First-principles data

CaBi₄S₇ (calcium bismuth sulfide) (Cm, monoclinic) by r²SCAN+rVV10 and r²SCAN → wavenumber of the most intense Raman band 82 1/cm, percentage of the total Raman spectral area in the strongest line 16, scattering efficiency of the most intense Raman band 5000 ×10⁻⁹ per cm per sr, sum of the scattering efficiencies of all Raman lines 30000 ×10⁻⁹ per cm per sr, average electronic dielectric constant 10.12
C₇H₈N₂O₃S (P1̄, triclinic) by r²SCAN+rVV10 → B0 18 GPa
ordered Ga₀.₃₇₅Al₀.₆₂₅As (P3m1, trigonal) by PBEsol → lowest Γ-point phonon frequency excluding acoustic modes (imaginary reported as negative) 31.08 1/cm, directionally averaged lattice thermal conductivity κL at 300 K 29.16 W/m-K, in-plane (⊥ c) lattice thermal conductivity at 300 K 33.12 W/m-K, c-axis lattice thermal conductivity at 300 K 21.25 W/m-K, κl,avg (300 K, no isotope scattering) 29.43 W/m-K
V3C (C2221) by r2SCAN → net magnetization 0.00 μB per atom
K₂PtH₂F₈ (P2₁/c, monoclinic) by r2SCAN → energy above the convex hull 0.0 meV per atom, atomization energy per atom 3.63 eV per atom, D_calc 3.87 g/cc, ΔEf with SOC -2.174 eV per atom
Rb4SSe (P4/mmm) by PBEsol (remark: without LO-TO splitting) → highest Γ-point phonon frequency 157 1/cm
ZrSi2-type HfGe₂(010)/orthorhombic SrH₂(001), lattice match 3 by r²SCAN+rVV10 (remark: this method failed a lab check: work of separation) → ideal work of separation 1.44 J/m2
rock-salt PbTe (Fm-3m) by AM05 → rigidity modulus μ of the isotropic aggregate 26.4 GPa, isotropic Young's modulus 65.4 GPa, isotropic transverse contraction ratio 0.240, second-order elastic constant C11 118 GPa, second-order elastic constant C12 4.0 GPa, second-order elastic constant C13 4.0 GPa [experiment: shear modulus = 22 GPa (cubic, polycrystal, 293 K), Young's modulus = 56.9 GPa, Poisson's ratio = 0.27 (cubic, 293 K, polycrystal average from single-crystal data), C11 = 107.95 GPa (single crystal, 303.2 K), C12 = 7.7 GPa (altaite, 298 K)]
AlPO4 (P-1) by r²SCAN shifted to the HSE06 gap → static refractive index n(0) 1.35, high-frequency dielectric constant 1.82, n at 589 nm 1.35, Δn (long-wavelength limit) 0.002, birefringence (λ = 589 nm) 0.002, νd 85 [experiment: AlPO4 (P3221): electronic permittivity = 2.32 (in the basal plane, optical value quoted from Weber's handbook); AlPO4 (berlinite, P3121): refractive index = 1.524 (at 589 nm)]
intermetallic BaSr₂Ag₂Sn₂ (R3̄m, rhombohedral) by r2SCAN → reflectivity at 450 nm 46 %, reflectivity at 550 nm 50 %, reflectivity at 633 nm 49 %, reflectivity at 650 nm 49 %
Li16Cu5Ge5Te3 (R3m), wavelength: 633, thickness: 10 by r²SCAN, from the optical spectrum → intraband plasma energy ħω_p 3.18 eV
LaMgIrGe2 (I-4m2) by r2SCAN → average Bader volume of La 21.9 Å³, average Bader volume of Mg 5.6 Å³, average Bader volume of Ir 26.4 Å³, average Bader volume of Ge 22.2 Å³
CsTlThCl6 (P-31c) by r²SCAN+rVV10 → cesium electric field gradient (Vzz) 3.64 ×10²¹ V/m², η of the EFG at Cs 0.00, abs(CQ) for Cs 0.302 MHz, highest NQR transition frequency for Cs 0.065 MHz, thallium electric field gradient (Vzz) 10.0 ×10²¹ V/m², η of the EFG at Tl 0.00
Ag2AsCl5 (P1) by r²SCAN + SOC → valence-band spin-splitting energy 5 meV, linear spin-splitting coefficient for holes 0.11 eV Å, conduction band spin-splitting energy 82 meV
Ni₆CdSb (nickel cadmium antimonide) (Fm3̄m, cubic) by r2SCAN → average vacancy-set energy 1.00 eV
α-quartz silicon(IV) oxide, Mg_Si-Sn_Si associate by HSE06 (remark: the host may rearrange around Mg_Si–Sn_Si(0)) → net magnetic moment of the defect with charge 0 0 μ_B
Ta4AlW5 (P4/mmm) by SevenNet-0 (machine-learned potential) → lowest Γ-point phonon frequency excluding acoustic modes (imaginary reported as negative) 40.84 1/cm
(001)-oriented ordered Sr₀.₇₅Ca₀.₂₅CuO₂ surface (Pmmm, orthorhombic), outermost layer SrO, subsurface CuO, SrO, CuO and CaO, from the bulk band edges by r2SCAN → valence band maximum below the vacuum level 2.61 eV
MgZn2MnO4 (I-42m) by r²SCAN+U → band gap pressure coefficient 6.2 meV/GPa, calculated band-gap deformation potential dE_g/d ln V -0.85 eV, calculated rate of change of the minimum vertical gap with the natural logarithm of volume -1.10 eV, logarithmic volume derivative of the magnetic moment 0.03, bulk modulus 136 GPa
intermetallic WMn₃Pt₁₂ (P4/mmm, tetragonal) by r2SCAN → net magnetization 0.91 μB per atom
Hf4Cr4Si7 (I4/mmm) by r2SCAN → average Bader volume of Hf 13.9 Å³, average Bader volume of Cr 11.1 Å³, average Bader volume of Si 17.6 Å³
ordered PbTe₀.₈Se₀.₂ (I4/mmm, tetragonal) by r²SCAN+rVV10 → average electron effective mass 0.26 m₀
YbIn₂Se₄ (ytterbium indium selenide) (Cccm, orthorhombic) by r²SCAN + SOC (remark: The undoped crystal's own electrons and holes change the coefficient by 10 μV/K or more up to 10²¹ per cm³ at 300 K, up to 10²¹ at 600 K and up to 10²¹ at 900 K, and the second set's often at heavier doping and lower temperature too. Those values, of which some even have their sign reversed, hang on the overlap, and on giving electrons and holes the same relaxation time. r2SCAN can close a real gap. HSE06 gives these bands a gap of 0.88 eV; The holes are so heavy that they may hop rather than move in bands, which the calculation assumes) → Seebeck coefficient along a at zero doping and T = 300 K -99 μV K⁻¹, Seebeck coefficient along a at zero doping and T = 600 K -75 μV K⁻¹, Seebeck coefficient along a at zero doping and T = 900 K -74 μV K⁻¹, undoped b-axis Seebeck coefficient at 300 K -135 μV K⁻¹, undoped b-axis Seebeck coefficient at 600 K -110 μV K⁻¹, undoped b-axis Seebeck coefficient at 900 K -94 μV K⁻¹
Na₂Nb₄O₇(SeO₃)₄ (P1̄, triclinic) by r2SCAN → C45 -7.8 GPa, C46 -2.0 GPa, C56 3.8 GPa